First-principles data

Nb3Fe8In in P3m1 / r2SCAN + spin-orbit coupling / spin-only magnetisation 1.18 T
trigonal Ge7 V10 in P-31m / r2SCAN / average volume of vanadium atoms by Bader partitioning 11.1 Å^3 / average volume of germanium atoms by Bader partitioning 18.4 Å^3
LaPdAuGe2 in P4/nmm / r2SCAN / CIELAB lightness L* 76 / color coordinate a* -5 / colour coordinate b* 3 / C*ab 6
scheelite-type CaMoO4 in I41/a / a fit to the RPA's screening (on r2SCAN's bands) / range-separation parameter μ 1.42 Å⁻¹
EuAu in Pnma / r2SCAN / fractional change in magnetic moment per fractional change in volume 0.03 / bulk modulus −V(∂P/∂V) 51.2 GPa
amorphous B28Co52Cr20 / r2SCAN (remark: a learned potential made the glass) / harmonic heat capacity at 500 K 0.526 J g⁻¹ K⁻¹ / harmonic heat capacity at 600 K 0.537 J g⁻¹ K⁻¹
rhombohedral Ge1 In1 Te2 in R-3m, +3% biaxial strain in the (0001) plane, other dimensions held / BEEF-vdW / lowest ω_opt(Γ) (< 0 if imaginary) -53.84 cm^-1
Gd(OH)2I in P21/m / r2SCAN+rVV10 shifted to the HSE06 gap / threshold energy for direct absorption of 1 per micrometer 3.90 eV / theoretical onset energy in excess of the band gap Eg 0.15 eV / threshold energy for direct absorption of 10 per micrometer 5.28 eV / direct-transition absorption coefficient α(589 nm) 0.00 per μm / ideal PCE at 0.5 μm absorber thickness (direct transitions only) 0.1 %
tetragonal Ba1 N2 Si1 in I-42d / HSE06 / atomic volume 14.3 Å^3/atom [measured: Ba1 N2 Si1 (Cmce): volume = 15.09 Å³/atom (150 K, diffraction)]
Pt3Ta gate electrode on a-HfO2 / r2SCAN (remark: a learned potential made the glass) / separated-electrode WF 4.73 eV / unrelaxed W_sep 2.14 J m⁻²
monoclinic Ba2 Np1 S6 V1 in C2/m / HSE06 / theoretical band gap 0.99 eV
orthorhombic CaVO3 in Pnma, (100)-oriented surface, 10.6 Å film / LDA (remark: doubtful) / work function Φ 3.88 eV
hexagonal In1 Se2 V1 in P-6m2 / r2SCAN / distance between the nearest vanadium and selenium atoms 2.49 angstrom / distance between the nearest indium and selenium atoms 3.03 angstrom
tetragonal C1 La1 Os2 Zn2 in P4/mmm / vdW-DF-cx / K0 184 GPa
Na5Ho4Si4O16F in I-4 / r2SCAN / zz component of the Si electric-field-gradient tensor in its principal axis system 1.29 ×10²¹ V/m² / asymmetry parameter η of the Si EFG tensor 0.28 / zz component of the F electric-field-gradient tensor in its principal axis system -4.34 ×10²¹ V/m² / asymmetry parameter η of the F EFG tensor 0.00
monoclinic Ca1 O6 Si2 V1 in C2/c / r2SCAN+U / shear modulus of elasticity 65 GPa / Young's modulus E 164 GPa